Computed values

crystal & space group & case & method & remark & result & expt. \\
\hline
monoclinic HgCd$_5$S$_3$Te$_3$ & No. 8 & (001)-plane biaxial strain: -1.6% & Stillinger-Weber (force field) & - & energy relative to the unstrained cell 4.022 meV/atom; mean in-plane stress, positive in tension -1.415 GPa & - \\
monoclinic C$_{28}$H$_{18}$N$_2$O$_2$ & No. 14 & - & rVV10 & - & volume 9.3 Å³/atom & volume 9.75 Å³/atom (296 K, diffraction) \\
PdNi2InSb & P3m1 & at 10 GPa & HSE & - & lowest optical phonon at the zone centre (negative if imaginary) 97.99 cm⁻¹ & - \\
La3C2 & P-3m1 & - & r²SCAN+rVV10 & - & bulk modulus 39 GPa & - \\
rhombohedral Cu$_4$Ca$_3$ & No. 148 & neutral N in an interstitial position (N$_{i}$), supercell of 28 atoms, under copper-rich conditions & MS-PBEl & doubtful: it includes the strain energy of another functional's geometry & formation energy -0.10 eV & - \\
Zr2FeNiSb2 & I-42d & - & r²SCAN & - & electrons per atom (filled shells, Zr 4d) 3.2; band centre from the valence band top (filled shells, Zr 4d) -2.11 eV; electrons per atom (filled shells, Fe 3d) 7.1; band centre from the valence band top (filled shells, Fe 3d) -0.91 eV; electrons per atom (filled shells, Ni 3d) 8.9; band centre from the valence band top (filled shells, Ni 3d) -2.22 eV & - \\
cubic ZnAgF$_3$ (210) & No. 221 & AgF-terminated, with ZnF$_2$ beneath, from the bulk band edges & r²SCAN & - & surface ionization energy 7.05 eV & - \\
rhombohedral Fe$_8$Si (10$\bar{1}$0) & No. 148 & - & r²SCAN & - & work function 4.76 eV & - \\
YZrCu6 & Pmm2 & - & r²SCAN & - & colour CIELAB (L*) 77; colour CIELAB (a*) 4; colour CIELAB (b*) 4; colour CIELAB (C*) 6 & - \\
SrGa2Si2O8 & C2/c & Mg on Ga's site, site 8f at 0.13 0.07 0.88 & r²SCAN with HSE06 band edges & further charges may be stable & transition level above valence band (0/-1) 2.07 eV; transition level below conduction band (0/-1) 3.79 eV & - \\
rhombohedral Ni$_3$Si$_4$ & No. 166 & He in an interstitial position (He$_{i}$) & r²SCAN & - & binding energy of one added He atom -2.19 eV; volume that one added He atom takes up 4.0 Å³; change of the cell's net moment with one He atom added 0.00 μB & - \\
tetragonal NiMnSrP$_2$ & No. 119 & - & r²SCAN & - & calculated whole band gap of the insulating spin 0.26 eV & - \\